[HSE06, corrected for spin-orbit coupling] Ga4SnSe7 (Pc): calculated lowest direct bandgap = 2.51 eV [observed: band gap 2.55 eV]
[HSE06] LiTl2AgSe4 (I-4): calculated lowest direct bandgap = 0.86 eV, calculated electronic band gap Eg with SOC included = 0.75 eV, calculated smallest direct gap including spin–orbit coupling (SOC) = 0.75 eV
[HSE06] C10H18CaO5 (P-1): calculated lowest direct bandgap = 7.03 eV, calculated electronic band gap Eg with SOC included = 6.99 eV
[r2SCAN+rVV10] Rb6InP3 (P1): calculated lowest direct bandgap = 1.01 eV
[HSE06] ZnGeAs2 (Pmc21): calculated lowest direct bandgap = 0.44 eV [observed: ZnGeAs2 (I-42d): band gap 1.15 eV]
[r2SCAN] KLi6TaO6 (R-3m): calculated lowest direct bandgap = 5.20 eV, calculated electronic band gap Eg with SOC included = 4.94 eV
[HSE06] Li3Tb2DyS6 (C2/m) (remark: 4f levels left out): calculated lowest direct bandgap = 3.34 eV
[HSE06] AsSCl (P21/c): calculated lowest direct bandgap = 3.13 eV, calculated electronic band gap Eg with SOC included = 2.96 eV
[r2SCAN] Zn2InO2(PO4) (C2/c): calculated lowest direct bandgap = 2.88 eV
[HSEsol] ordered Cs2Li2CuGaSe2.5S1.5 (C2): calculated lowest direct bandgap = 2.77 eV, density = 4.52 g cm⁻³, ΔE vs. competing phases = 13 meV/atom
[HSE06] Ni2CoV3(PO4)6 (P1): calculated lowest direct bandgap = 1.40 eV
[r2SCAN+D4] 2H-WTe2 (P63/mmc): calculated lowest direct bandgap = 1.06 eV
[r2SCAN] Li5MgZnAs3 (Cm): calculated lowest direct bandgap = 1.73 eV
[HSE06] RbAg2Br3 (Cmcm): calculated lowest direct bandgap = 3.18 eV, calculated electronic band gap Eg with SOC included = 3.13 eV
[HSE06] K2RuO3 (P63/m): calculated lowest direct bandgap = 3.39 eV
[HSE06] PtGeTe (P213): calculated lowest direct bandgap = 0.87 eV, calculated electronic band gap Eg with SOC included = 0.51 eV, calculated smallest direct gap including spin–orbit coupling (SOC) = 0.83 eV
[HSE06] Sr2Al2TiGeO6(BO3)2 (R-3): calculated lowest direct bandgap = 4.43 eV
[HSE06] K2LaAcO4 (P2/m): calculated lowest direct bandgap = 4.94 eV, calculated electronic band gap Eg with SOC included = 4.54 eV, calculated smallest direct gap including spin–orbit coupling (SOC) = 4.72 eV
[HSE06] FrRbAg2Po2 (P-3m1): calculated lowest direct bandgap = 0.43 eV, calculated electronic band gap Eg with SOC included = 0.00 eV
[HSE06] Y2CuS4 (P21/c): calculated lowest direct bandgap = 2.76 eV, calculated electronic band gap Eg with SOC included = 2.68 eV
[r2SCAN] Cd2(PO4)F (C2/c): calculated lowest direct bandgap = 3.31 eV
[HSE06] Mn2Nb3VO12 (Pc): calculated lowest direct bandgap = 2.39 eV
[HSE06] TiNiIrAl (F-43m): calculated lowest direct bandgap = 1.37 eV
[HSE06] BaNdFe2O5 (Pmma) (remark: 4f levels left out): calculated lowest direct bandgap = 1.84 eV
[HSE06] Sr3(BO3)2 (C2/m): calculated lowest direct bandgap = 5.14 eV, calculated electronic band gap Eg with SOC included = 5.14 eV
[HSE06] Rb2ZnF5 (P4/mmm): calculated lowest direct bandgap = 1.68 eV
[r2SCAN] Tb3Cu3Sb4 (I-43d) (remark: 4f levels left out): calculated lowest direct bandgap = 0.46 eV, calculated electronic band gap Eg with SOC included = 0.31 eV, calculated smallest direct gap including spin–orbit coupling (SOC) = 0.39 eV
[r2SCAN+rVV10] PrBr2 (R3m) (remark: 4f levels left out): calculated lowest direct bandgap = 1.33 eV
[HSE06] AgIn2AsTe2 (Cc): calculated lowest direct bandgap = 0.64 eV
[HSE06] CaLa2Te4 (I-42d): calculated lowest direct bandgap = 1.85 eV
[HSE06] TlCeNiF6 (P-31c): calculated lowest direct bandgap = 4.42 eV
[HSE06] Cs2LiNbS4 (P-1): calculated lowest direct bandgap = 3.49 eV, calculated electronic band gap Eg with SOC included = 3.40 eV